With BEEF-vdW, we obtain for the (110) surface of SrPtO3 [Cmcm] (12.2 Å film) a surface ionization potential of 4.7 eV. With r2SCAN + SOC, we obtain for lanthanum pentaphosphide [P21/m, #11] (remark: The undoped crystal's own electrons and holes change the coefficient by 10 μV/K or more up to 10¹⁸ per cm³ at 300 K, up to 10¹⁹ at 600 K and up to 10²⁰ at 900 K, and the second set's often at heavier doping and lower temperature too. Those values, of which some even have their sign reversed, hang on the gap, and on giving electrons and holes the same relaxation time. r2SCAN usually makes a gap too narrow. HSE06 gives these bands a gap of 0.61 eV) a Seebeck coefficient S of the undoped material at 300 K along the principal axis of lowest conductivity of -362 μV/K, a Seebeck coefficient S of the undoped material at 600 K along the principal axis of lowest conductivity of -239 μV/K and a Seebeck coefficient S of the undoped material at 900 K along the principal axis of lowest conductivity of -182 μV/K. Calculations on Ti5N2 [C2/c, #15] with DFT-r2SCAN yield an average interband ε₂ between 800 and 2500 nm of 40. With r2SCAN+rVV10, we obtain for Ca2CeBr6 [C2/m, #12] a Ce 5d orbital occupancy per atom of 1.3, an occupied Ce 5d band center relative to the valence band maximum of -4.33 eV, a Ce 4f orbital occupancy per atom of 1.5, an occupied Ce 4f band center relative to the valence band maximum of -0.07 eV, a Br 4p orbital occupancy per atom of 5.6 and an occupied Br 4p band center relative to the valence band maximum of -5.53 eV. Calculations on Cl_O in carlfriesite (CaTe3O8) (8f site, fractional coordinates 0.1, 0.24, 0.12) with r2SCAN with HSE06 band edges yield a transition level ε(−/+) measured from the VBM of 2.46 eV and a transition level ε(−/+) measured down from the CBM of 1.23 eV. Calculations on Zn migration by the interstitial mechanism in ZnGa2O4 [Imma] (charge: 2, path: the easiest that leads in all three directions) with r2SCAN on a learned potential's paths yield a migration energy for three-dimensional diffusion of 0.86 eV. Calculations on C14H10Br2HgN4S2 [C2/c, #15] with r2SCAN+rVV10 yield a ΔE(VB1–VB2) of 0.00 eV. With DFT-r2SCAN, we obtain for La2Ni3 [P21/c, #14] (spin polarisation off) a mean atomic volume of 19 Å^3/atom. In the lab, La2Ni3 (Cmce) shows a volume of 19.68 Å³/atom (diffraction). Calculations on MgAl2SiN4 [I-42m, #121] with DFT-HSE06 yield an E_form of -1.3 eV per atom. Calculations on Cu12Au3Zn [P4/mmm] with DFT-r2SCAN yield a R at λ = 450 nm of 55 %, a R at λ = 550 nm of 66 %, a R at λ = 633 nm of 75 % and a R at λ = 650 nm of 78 %. Calculations on FrSr(BH4)3 [P21212, #18] with DFT-r2SCAN yield a minimum boron–hydrogen bond distance d_min of 1.21 Å, a minimum strontium–hydrogen bond distance d_min of 2.51 Å and a minimum francium–hydrogen bond distance d_min of 3.08 Å. Calculations on SmAuAs2 [Cmce, #64] with DFT-r2SCAN yield a N(E_F) including spin-orbit coupling of 0.15 per eV per atom. Calculations on potassium metaantimonate [R-3, #148] (at T = 600 K) with DFT-r2SCAN yield a median free path ℓ of the phonons that carry heat of 15 nm, a median group velocity of heat-carrying phonons of 3.1 km/s and a median relaxation time τ of the heat carriers of 4.8 ps. Calculations on LaCeMn2Sb2O2 [P4mm, #99] with DFT-r2SCAN yield a mean atoms-in-molecules (AIM) charge on La of 2.00 e, a mean atoms-in-molecules (AIM) charge on Ce of 1.99 e, a mean atoms-in-molecules (AIM) charge on Mn of 0.63 e, a mean atoms-in-molecules (AIM) charge on Sb of -1.27 e and a mean atoms-in-molecules (AIM) charge on O of -1.36 e. Calculations on CePt3Si [P4mm, #99] with DFT-r2SCAN yield a mean atomic volume of 18 Å^3/atom. Calculations on K3PtHS2O6Cl2 [Cmc21, #36] with DFT-r2SCAN yield a hole effective mass along the c axis of 8.1 m_0. With r2SCAN+rVV10, we obtain for KGe3P3 [C2/m, #12] an E_form of -0.2 eV per atom. Calculations on Y3ScSn2C [Immm, #71] with DFT-r2SCAN yield a zz component of the Sc electric-field-gradient tensor in its principal axis system of -11.2 ×10²¹ V/m², an EFG asymmetry (Sc) of 0.02, a size of the Sc NMR quadrupolar coupling C_Q of 59.5 MHz, a highest-frequency Sc NQR line of 12.7 MHz, a zz component of the Sn electric-field-gradient tensor in its principal axis system of 4.93 ×10²¹ V/m² and an EFG asymmetry (Sn) of 0.60. With DFT-r2SCAN, we obtain for neutral Vac_Y in YV2Al20 [Fd-3m, #227] (in the yttrium-rich limit) an E_f (unrelaxed) of 2.67 eV and a variation of the total magnetic moment of 0.0 μB. With DFT-r2SCAN, we obtain for Y2NiGaSn5 [Amm2, #38] an E_form of -0.5 eV per atom. Calculations on Ce2Rh2Ga [C2/c] with DFT-r2SCAN yield an elastic modulus c11 of 120 GPa, an elastic modulus c12 of 72.0 GPa, an elastic modulus c13 of 63.0 GPa, an elastic modulus c22 of 105 GPa, an elastic modulus c23 of 78.2 GPa and an elastic modulus c33 of 128 GPa. Calculations on Na3InP2O8 [C2/m, #12] with DFT-r2SCAN yield a static dielectric constant of 12. With GAM, we obtain for Te_P in rock salt indium monophosphide (1 out of 27) (remark: doubtful) a density of states within about 0.4 eV of the Fermi energy of 0.436 states/eV per atom. With HSEsol, we obtain for Ca4AuSnN2(010) surface [Amm2, #38] (slab thickness = 8.7 Å) a density of states within about 0.2 eV of the Fermi energy of 0.314 states/eV per atom. With DFT-r2SCAN, we obtain for Rb2Ag(SCN)3 [P21/c, #14] a mean atoms-in-molecules (AIM) charge on Rb of 0.89 e, a mean atoms-in-molecules (AIM) charge on Ag of 0.44 e, a mean atoms-in-molecules (AIM) charge on C of 0.53 e, a mean atoms-in-molecules (AIM) charge on N of -1.41 e and a mean atoms-in-molecules (AIM) charge on S of 0.14 e. Calculations on RaSr4Cl10 [R-3m] with r2SCAN+rVV10 yield a mean atoms-in-molecules (AIM) charge on Ra of 1.65 e, a mean atoms-in-molecules (AIM) charge on Sr of 1.66 e and a mean atoms-in-molecules (AIM) charge on Cl of -0.83 e. With r2SCAN+rVV10, we obtain for MnF2(100) (P42/mnm) covered by Ni(100) (Fm-3m) a shortest nearest-neighbour distance across the interface of 1.96 Å and a dipole-induced potential shift at the interface of -0.688 eV. Calculations on Ce3Ni2Sn7 [Cmmm] with DFT-r2SCAN yield an unscreened plasma energy of the conduction electrons of 2.73 eV, a lowest unscreened intraband plasma energy over electric-field directions of 1.76 eV, a lowest-energy plasmon of 13.56 eV, a localized surface plasmon resonance quality factor −ε_1/ε_2 at 633 nm of 0.03, a solar absorptance at zero transmittance of 41 % and a luminous transmittance of a 10 nm thick film of 22 %. Calculations on CsSb(PO4)2 [P-3, #147] with DFT-r2SCAN yield a hull distance of 0.0 meV atom⁻¹, a cohesion energy of 4.92 eV per atom, a ρ_calc of 3.91 g/cm3 and a heat of formation with spin-orbit effects included of -2.185 eV per atom. With DFT-r2SCAN, we obtain for CsRbCl2 [P4/mmm] an E_form of -2.2 eV per atom. With DFT-r2SCAN, we obtain for CaIr3Ga4 [P4/mmm] an unscreened plasma energy of the conduction electrons of 4.64 eV, a lowest unscreened intraband plasma energy over electric-field directions of 4.24 eV, a lowest-energy plasmon of 14.82 eV, a localized surface plasmon resonance quality factor −ε_1/ε_2 at 633 nm of 0.26, a solar absorptance at zero transmittance of 37 % and a luminous transmittance of a 10 nm thick film of 25 %. With rVV10, we obtain for a two-dimensional crystal of Mn2SSe2 [R-3m, #166] (2L) a density of states within about 0.2 eV of the Fermi energy of 0.511 states/eV per atom, a spin polarization near the Fermi level of 19.34 %, a maximum atom-resolved spin moment of 3.674 μB and an orbital part of the moment on the most strongly magnetic element of 0.021 μB.